Computed values

PBEsol run on gamma titanium aluminide, external pressure of 10 GPa (remark: without LO-TO splitting) finished: highest zone-center phonon = 354 cm⁻¹
r2SCAN+rVV10 run on tetragonal Rb₃BiBr₆ (space group P4₂/m) (remark: without LO-TO splitting) finished: highest zone-center phonon = 164 cm⁻¹
r2SCAN run on LiCuZrS3 (space group Cmc21) (remark: without LO-TO splitting) finished: highest zone-center phonon = 349 cm⁻¹
r2SCAN+rVV10 run on rhombohedral NaAgAs₂Te₄ (space group R3̄m) (remark: without LO-TO splitting) finished: highest zone-center phonon = 192 cm⁻¹
PBEsol run on epsilon-iron monosilicide, external pressure of 16 GPa (remark: without LO-TO splitting) finished: highest zone-center phonon = 525 cm⁻¹; vs measured: FeSi (cubic, P213) at ambient pressure: highest zone-centre phonon 466 cm⁻¹ (single crystal, 20 K, infrared reflectivity with Kramers-Kronig analysis)
HSE06 run on cubic perovskite TlCaF₃ (remark: without LO-TO splitting) finished: highest zone-center phonon = 390 cm⁻¹
LDA run on B2NP (space group Amm2) (remark: without LO-TO splitting) finished: highest zone-center phonon = 1395 cm⁻¹
r2SCAN run on trigonal ordered Ta₀.₅Nb₀.₅C (space group P3̄m1) (remark: without LO-TO splitting) finished: highest zone-center phonon = 619 cm⁻¹